First-principles data

formula & space group & case & theory & remark & result & measured \\
\hline
CaMgSi$_2$Zn & I-4m2, #119 & constrained to the CaAgZnSi$_2$ lattice & HISS & - & bulk modulus 82 GPa & - \\
Au(HF2)F4 & C2 & - & r2SCAN+rVV10 & - & electron density of states mass 7.5 m_e; effective density of conduction states at 300 K 5.2e+20 per cm³; distance to the next conduction band 0.57 eV; hole mass 8.0 m_e; hole density of states mass 18 m_e; effective density of valence states at 300 K 1.9e+21 per cm³ & - \\
Ba2SiSe4 & P21/m & - & r2SCAN+rVV10 & - & energy above hull 0.0 meV/atom; cohesive energy 4.59 eV/atom; density 4.89 g/cm³ & density 4.9 g/cm³ (monoclinic, calculated from X-ray cell) \\
Al$_3$As$_6$GaIn$_2$ & C222, #21 & constrained to the In$_2$GaAl$_3$Sb$_6$ lattice & DFT (r2SCAN) & - & calculated band gap 0.0 eV & - \\
Cs$_3$HoPr$_2$Se$_6$ & C2/m, #12 & - & r2SCAN+rVV10 & - & energy of formation -2.0 eV per atom & - \\
Mo$_6$Se$_8$Tm Chevrel phase & - & - & DFT (r2SCAN) & - & resistivity times mean free path along worst axis 105 ×10⁻¹⁶ Ω m² & - \\
AsBa$_2$BiCu$_2$ & Pmma, #51 & - & SOGGA & - & calculated band gap 0.0 eV & - \\
In4Se5S & Pm & on the lattice of Sc4Se5S & DFT (r2SCAN) & - & lowest optical phonon at the zone centre (negative if imaginary) 29.09 cm⁻¹ & - \\
CdCsMg$_3$Sb$_3$ & Pmm2, #25 & - & EV93 & - & hole mass (harmonic mean over directions) 0.357 m_e & - \\
Cl$_6$GaScTl$_2$ & R-3, #148 & - & r2SCAN+rVV10 & - & field gradient Vzz (Ga) 1.45 ×10²¹ V/m²; field gradient's asymmetry (Ga) 0.00; quadrupole coupling size (Ga) 6.00 MHz; highest NQR line (Ga) 3.00 MHz; field gradient Vzz (Cl) 4.81 ×10²¹ V/m²; field gradient's asymmetry (Cl) 0.09 & - \\
CdHg$_4$Se$_2$Te$_3$ & Imm2, #44 & - & SOGGA & - & lowest optical phonon at the zone centre (negative if imaginary) 15.89 cm⁻¹ & - \\
CoCrIrMo & Pmmm, #47 & - & DFT (r2SCAN) & - & states at the Fermi level 0.81 per eV per atom & - \\
CdS & P3121 & - & DFT (LDA) & doubtful & volume 19 Å³ per atom & CdS (F-43m): volume 24.81 Å³/atom (diffraction) \\
BaRb$_2$SnTe$_4$ & I-42m, #121 & - & r2SCAN+rVV10 & - & distance to the next valence band 0.02 eV & - \\
hexagonal Ti$_3$SiC$_2$(0001) on a cubic Ge(111) substrate & - & - & r2SCAN+rVV10 & - & shortest distance across 2.56 Å; interface dipole -0.02 eV & - \\
tetragonal BaTiO$_3$(210) on hexagonal BeO(10-10) & - & - & r2SCAN+rVV10 with HSE06 band edges & - & valence offset (film less substrate) 1.46 eV; conduction offset (film less substrate) -4.85 eV & - \\